orthorhombic ferric titanate (Cmcm, #63), start: r²SCAN / G0W0 from r2SCAN / r2SCAN+G0W0 band gap: 2.84 eV / smallest same-spin direct gap from G0W0 on top of r²SCAN: 2.86 eV / CBM spin splitting (G0W0, r²SCAN starting point): 0.00 eV / VBM spin splitting from G0W0 with an r2SCAN starting point: 0.00 eV [expt.: band gap = 2.3 eV (pseudobrookite, single crystal, approximate value)]
ilmenite-type NiMnO3, start: r²SCAN / G0W0 from r2SCAN / r2SCAN+G0W0 band gap: 2.42 eV / smallest same-spin direct gap from G0W0 on top of r²SCAN: 2.48 eV / CBM spin splitting (G0W0, r²SCAN starting point): 0.10 eV / VBM spin splitting from G0W0 with an r2SCAN starting point: 0.28 eV [expt.: NiMnO3 (rhombohedral, R-3): band gap = 2.2 eV (nanostructure, UV-visible absorption)]
rhombohedral Ni3MnO6 (R3, #146), start: r²SCAN / G0W0 from r2SCAN / r2SCAN+G0W0 band gap: 1.54 eV / smallest same-spin direct gap from G0W0 on top of r²SCAN: 1.57 eV / CBM spin splitting (G0W0, r²SCAN starting point): 0.16 eV / VBM spin splitting from G0W0 with an r2SCAN starting point: 0.00 eV